Benchmark for Magnéli phase V4O7

Debye temperature. Calculations give 653 K with revPBE+D3, 664 K with rev-vdW-DF2, 663 K with r2SCAN meta-GGA, 657 K with DFT (PBE), 664 K with r2SCAN+D3, 711 K with HSEsol, 702 K with DFT-LDA, 726 K with r2SCAN0, 668 K with DFT (PBEsol), 666 K with vdW-DF3-opt2, 647 K with revPBE, 706 K with PBE0, 706 K with HSE06 hybrid DFT and 699 K with r2SCANh. Experiment gives 729 K.

Formation energy. Calculations give -2.674 eV/atom with r2SCAN meta-GGA, -2.193 eV/atom with revPBE+D3, -2.178 eV/atom with RPBE, -2.34 eV/atom with DFT (PBE), -2.671 eV/atom with vdW-DF2, -2.474 eV/atom with BLYP, -2.349 eV/atom with BEEF-vdW, -2.676 eV/atom with r2SCAN+D3, -2.478 eV/atom with PBE+U, -2.548 eV/atom with vdW-DF3-opt2, -2.543 eV/atom with rVV10, -2.682 eV/atom with DFT-LDA, -2.683 eV/atom with HSE06 hybrid DFT and -2.42 eV/atom with DFT (PBEsol). Measurements give -631 kcal/mol, or -2.49 eV/atom (formation enthalpy, 298 K) and -635 kcal/mol, or -2.5 eV/atom (formation enthalpy, 298 K).

Volume. Calculations give 10.47 Å³/atom with PBE+U, 10.1 Å³/atom with MS2, 10.06 Å³/atom with HSE06 hybrid DFT, 9.84 Å³/atom with DFT (PBEsol), 10.51 Å³/atom with BLYP, 9.91 Å³/atom with vdW-DF-cx, 10.19 Å³/atom with DFT (PBE), 10.34 Å³/atom with LAK, 10.06 Å³/atom with PBE0, 10.01 Å³/atom with r2SCAN meta-GGA, 9.2 Å³/atom with DFT-LDA, 10.46 Å³/atom with RPBE, 10.11 Å³/atom with optB88-vdW and 9.92 Å³/atom with r2SCAN+D3. In the lab it is 10.04 Å³/atom (diffraction) and 9.82 Å³/atom (diffraction).